DFT results

[MACE-MPA-0 (machine-learned potential)] YAgSSe (P2_1, No. 4): incompressibility = 55 GPa
[HSE06+BSE] SrCoO6Br (P312, No. 149), ε_[0001] = -1%, uniaxial: binding energy E_bind of the lowest momentum-direct exciton = 1.072 eV, photon energy of the first optically allowed exciton resonance = 2.265 eV
[r2SCAN meta-GGA] garnet-type Sr3In2Ge3O12, at T = 600 K: median heat-carrier MFP = 34 nm, median group velocity of heat-carrying phonons = 3.0 km/s, median relaxation time of heat-carrying phonons = 9.4 ps
[r²SCAN+rVV10] C15H15ClCuN3 (Cmc2_1, No. 36): occupation n_2p per N atom = 3.2, centroid of the occupied N 2p PDOS (E_VBM = 0) = -5.37 eV, occupation n_1s per H atom = 0.6, centroid of the occupied H 1s PDOS (E_VBM = 0) = -6.74 eV, occupation n_3d per Cu atom = 9.7, centroid of the occupied Cu 3d PDOS (E_VBM = 0) = -0.60 eV
[r²SCAN+D3(BJ)] ZnSe: volume per atom = 22.4 A^3/atom [observed: volume 22.76 Å³/atom (diffraction)]
[PBEsol+DMFT] MgRh4Ga3 (Cmmm): calculated E_g = 0.00 eV
[r2SCAN meta-GGA] Fe2Rh3Al (Cmmm, No. 65): imaginary part of the interband dielectric function at 0.5 eV = 33, imaginary part of the interband dielectric function at 0.75 eV = 20, imaginary part of the interband dielectric function at 1 eV = 19, imaginary part of the interband dielectric function at 1.25 eV = 27, imaginary part of the interband dielectric function at 1.5 eV = 29, imaginary part of the interband dielectric function at 2 eV = 26
[r2SCAN meta-GGA] perovskite LaRhO3: hole Fröhlich mass = 2.0 m₀, electron effective mass in the Fröhlich model = 3.0 m₀
[r2SCAN meta-GGA] RhIn2 (I4/mcm) (remark: doubtful): incompressibility = 108 GPa
[r2SCAN meta-GGA] Ti2Ni9Ga (P4/mmm, No. 123): Ga quadrupolar coupling constant C_Q (absolute value) = 0.802 MHz, frequency of the uppermost Ga NQR line = 0.401 MHz
[r2SCAN meta-GGA] BiNbO4 (Cmc2_1, No. 36), ε_[100] = +2%, uniaxial: m_e* = 0.89 m₀
[r²SCAN + SOC] AgAsO3 (R-3, No. 148) (remark: The undoped crystal's own electrons and holes change the coefficient by 10 μV/K or more up to 10¹⁹ per cm³ at 900 K, and the second set's often at heavier doping and lower temperature too. Those values hang on the gap, and on giving electrons and holes the same relaxation time. r2SCAN usually makes a gap too narrow. HSE06 gives these bands a gap of 2.17 eV): intrinsic σ/τ along the a axis at 600 K = 0.00092 ×10¹⁸ per Ω m s, intrinsic σ/τ along the a axis at 900 K = 0.038 ×10¹⁸ per Ω m s, relaxation-time-normalized electrical conductivity of the undoped crystal parallel to the c axis at 600 K = 0.0011 ×10¹⁸ per Ω m s, relaxation-time-normalized electrical conductivity of the undoped crystal parallel to the c axis at 900 K = 0.044 ×10¹⁸ per Ω m s